Computed values

Calculations on the Ru$_{In}$ defect (6-fold site) in In$_3$Pt$_2$ (#164) (1 in 18) with PBEsol yield a lattice constant a of 4.535 Å, a lattice constant c of 5.491 Å, a mean distance from the doped site to its 6 nearest neighbours of 2.841 Å and a change in volume per atom of -0.844 %.
With r2SCAN, we obtain for NaK$_3$N$_4$Cl$_2$ (#8) a lattice constant a of 14.56 Å, a lattice constant b of 4.102 Å, a lattice constant c of 7.312 Å, a density of 2.041 g/cm³, a mean distance to the nearest neighbour of 2.104 Å and a β of the conventional cell of 95.38 °.
Calculations on rock-salt CaTe (Fm-3m) with r2SCAN yield a lattice constant a of 6.389 Å, a density of 4.271 g/cm³, a mean distance to the nearest neighbour of 3.194 Å and a mean distance from Te to its 6 nearest neighbours of 3.194 Å. Experimentally, it has a = 6.348 Å (rock-salt) and a density of 4.33 g/cm³ (B1).
Calculations on double perovskite WNiBa$_2$O$_6$ with rev-vdW-DF2 yield a lattice constant a of 8.067 Å. Measurements on it find a = 8.064 Å (diffraction).
Calculations on Ni$_2$FeCa$_4$C$_5$ (#12) (-3% biaxial strain in the (001) plane) with PBEsol (remark: not the ground state) yield a lattice constant a of 10.65 Å, a lattice constant b of 3.622 Å, a lattice constant c of 9.965 Å, a density of 3.649 g/cm³, a mean distance to the nearest neighbour of 1.870 Å and a shortest distance from Ca to its first shell of neighbours of 2.498 Å.
Calculations on CsLiZnTe2 (I-4m2) with r2SCAN yield a lattice constant a of 4.487 Å, a lattice constant c of 15.72 Å, a density of 4.830 g/cm³ and a mean distance to the nearest neighbour of 2.979 Å.
Calculations on Al$_2$CaC$_2$ (#164) (-1.2% biaxial strain in the (0001) plane) with r2SCAN yield a lattice constant a of 3.419 Å, a lattice constant c of 6.284 Å, a density of 3.082 g/cm³, a mean distance to the nearest neighbour of 2.161 Å, a shortest distance from Ca to its first shell of neighbours of 2.684 Å and a longest distance from Ca to its first shell of neighbours of 3.027 Å.
With r2SCAN, we obtain for In4SeS (Amm2) a lattice constant a of 6.029 Å, a lattice constant b of 4.038 Å, a lattice constant c of 12.73 Å, a density of 6.111 g/cm³, a mean distance to the nearest neighbour of 2.824 Å and a shortest distance from In to its first shell of neighbours of 2.779 Å.
Calculations on Al$_4$GaAs$_4$Sb (#119) with HSE06 yield a lattice constant a of 4.083 Å, a lattice constant c of 28.86 Å, a density of 4.136 g/cm³, a mean distance to the nearest neighbour of 2.486 Å and a shortest distance between two atoms of 2.469 Å.
With r2SCAN, we obtain for Sn$_5$Ge$_4$Si$_3$ (#156) a lattice constant a of 4.211 Å, a lattice constant c of 21.03 Å, a density of 4.979 g/cm³ and a mean distance to the nearest neighbour of 2.560 Å.
With r2SCAN, we obtain for the Zn$_{Fe}$ defect in Ni$_4$Pt$_2$FeMn (#12) (1 in 4) a lattice constant a of 5.413 Å, a lattice constant b of 5.411 Å, a lattice constant c of 7.345 Å, a mean distance from the doped site to its 12 nearest neighbours of 2.597 Å and a change in volume per atom of 0.075 %.
With RPBE, we obtain for KTiO$_5$As (#33) a lattice constant a of 13.504 Å, a lattice constant b of 6.756 Å and a lattice constant c of 11.057 Å. Measurements on KTiO5As (Pna21) find a = 13.103, b = 6.558, c = 10.746 Å (293 K, diffraction, on the paper's own axes).
With r2SCAN, we obtain for ZrRb$_2$ClI$_3$Br$_2$ (#8) (+2% uniaxial strain along [001]) a lattice constant a of 10.71 Å, a lattice constant b of 11.61 Å, a lattice constant c of 7.850 Å, a density of 3.908 g/cm³, a mean distance to the nearest neighbour of 2.866 Å and a shortest distance from Zr to its first shell of neighbours of 2.456 Å.
Calculations on VMo8 (I4/mmm) with r2SCAN yield a lattice constant a of 9.393 Å, a lattice constant c of 3.134 Å, a density of 9.833 g/cm³ and a mean distance to the nearest neighbour of 2.701 Å.
With r2SCAN, we obtain for SnTi$_2$ (#194) a lattice constant a of 4.730 Å, a lattice constant c of 5.621 Å, a density of 6.540 g/cm³, a mean distance to the nearest neighbour of 2.757 Å, a shortest distance from Ti to its first shell of neighbours of 2.731 Å and a longest distance from Ti to its first shell of neighbours of 3.071 Å. In the lab, SnTi2 (P63/mmc) shows a = 4.653, c = 5.7 Å (Ni2In type).
With r²SCAN+D3(BJ), we obtain for the Cu$_{Pb}$ defect in Pb$_2$BaC$_2$O$_6$F$_2$ (#166) (1 in 8) a lattice constant a of 5.119 Å, a lattice constant c of 23.49 Å, a mean distance from the doped site to its nearest neighbour of 1.985 Å and a change in volume per atom of -0.388 %.